1. O$_{8}$Sr$_{2}$Zr$_{3}$ (space group C2/m), Zr vacancy defect, site multiplicity 4, Wyckoff letter h, frac. coords 0 0.26 0.5: r2SCAN with HSE06 band edges (remark: further charges may be stable) number of singly occupied orbitals in the +3 charge state 1, number of singly occupied orbitals in the +2 charge state 0.00, number of singly occupied orbitals in the +1 charge state 1, number of singly occupied orbitals in the -1 charge state 1, number of singly occupied orbitals in the -2 charge state 0.00, number of singly occupied orbitals in the -4 charge state 0.00
2. α-Fe$_{6}$Ga$_{5}$, (001) facet, Fe termination above Ga: r2SCAN meta-GGA work function Φ 4.13 eV
3. ordered BeMg$_{0.5}$Zn$_{2.5}$S$_{4}$ (space group Amm2): HSE06 hybrid DFT E$_{f}$ -1.06 eV atom⁻¹
4. Mn$_{2}$N$_{2}$Ni (space group I4/mmm): r2SCAN meta-GGA atomic volume 9.7 Å³ per atom
5. Ti5Sn (space group Cmmm): PET-OMAD-S (machine-learned potential) (remark: doubtful: it relaxed to a cell whose proportions differ from the given one's by over 8%; without LO-TO splitting) highest optical phonon frequency at Γ 261 1/cm
6. nickel perrhenate (space group P$\bar{3}$m1), under biaxial strain of +3% in the (0001) plane, other dimensions fixed: GGA-PBEsol maximum site-projected spin moment 1.636 μB
7. AuCu$_{3}$S$_{2}$ (space group R32), under uniaxial strain of +4.5% in the [0001] direction: r2SCAN meta-GGA cell length a 6.867 Å, unit-cell edge length c 8.531 Å, density 6.459 g/cm^3, mean nearest-neighbour distance 2.183 Å, shortest S nearest-neighbour distance 2.156 Å, distance from S to its farthest first-shell neighbor 2.316 Å
8. Cu$_{3}$Lu$_{3}$S$_{5}$Se (space group P31m): r2SCAN+D3(BJ) m$_{e}$* 0.78 m₀
9. As$_{2}$NbNi$_{4}$ (space group P4$_{2}$/mnm): r2SCAN meta-GGA atomic volume 12.7 Å³ per atom
10. ordered Ga$_{0.8}$Al$_{0.2}$P$_{0.2}$As$_{0.8}$ (space group R3m): HSE06 hybrid DFT softest optical mode frequency at q = 0 (negative if unstable) 48.85 1/cm
11. ScW (space group P4/nmm), keeping the TiW lattice: GGA-PBEsol softest optical mode frequency at q = 0 (negative if unstable) 141.9 1/cm, basal-plane resistivity due to electron-phonon scattering at 300 K 11.77 μΩ·cm, phonon resistivity ρ$_{ph}$ parallel to c at T = 300 K 23.24 μΩ·cm, λ$_{ep}$ 0.330, electronic mean free path ℓ at 300 K 7.506 nm
12. NbPb$_{2}$S$_{6}$Tl$_{3}$ (space group C2/m): r2SCAN+rVV10 atomic volume 25.3 Å³ per atom
13. Heusler Ni$_{2}$SnTi: r2SCAN meta-GGA atomic volume 14.0 Å³ per atom [experiment: volume 14.11 Å³/atom (diffraction)]
14. Rb3Ta2NCl10 (space group I4/mmm): r2SCAN+rVV10 electron effective mass in the ab plane 1.4 m₀, c-axis electron effective mass 7.2 m₀
15. fcc Cu (111)/rhombohedral InF$_{3}$ (0001) interface: r2SCAN+rVV10 smallest cross-interface atomic separation 2.05 Å, interface dipole potential -1.06 eV
16. C$_{2}$H$_{8}$Cl$_{2}$MnN$_{4}$O$_{2}$ (space group Iba2): r2SCAN+rVV10 m$_{e}$* 34.00 m₀